First-principles data

r²SCAN+rVV10 run on Se1 Sn2 Te1 (No. 8) finished: cell volume per atom = 30.0 Å3/atom
r2SCAN run on Pb1 Si1 Sn1 Sr2 (No. 6) finished: cell volume per atom = 31.3 Å3/atom
r2SCAN run on In1 Pa1 Pt6 (No. 123) finished: cell volume per atom = 17.1 Å3/atom
r2SCAN run on Ag2 Ba1 Ge1 S1 Se3 (No. 1) finished: cell volume per atom = 26.3 Å3/atom
r2SCAN run on Al2 La1 Zn2 (No. 123) finished: cell volume per atom = 19.8 Å3/atom [measured: Al2 La1 Zn2 (I4/mmm): volume 20.29 Å³/atom (diffraction)]
rev-vdW-DF2 run on Ba1 Bi1 Ca1 Sn1 (No. 47) finished: cell volume per atom = 34.9 Å3/atom
PBEsol run on Cr1 Ir6 Ti1 (No. 187) finished: cell volume per atom = 13.7 Å3/atom
r²SCAN+U run on Cd1 Np2 O9 Tl3 (No. 164) finished: cell volume per atom = 15.6 Å3/atom
r2SCAN run on Np1 O5 Rb2 (No. 123) finished: cell volume per atom = 21.4 Å3/atom
PET-OMat-S (machine-learned potential) run on Cd4 Hg1 Se2 Te3 (No. 44) finished: cell volume per atom = 33.8 Å3/atom
r²SCAN+rVV10 run on C15H8Cl2Fe2O7 (No. 2) finished: cell volume per atom = 12.0 Å3/atom
SevenNet-0 (machine-learned potential) run on N4 Nb1 Sc3 (No. 65) finished: cell volume per atom = 11.2 Å3/atom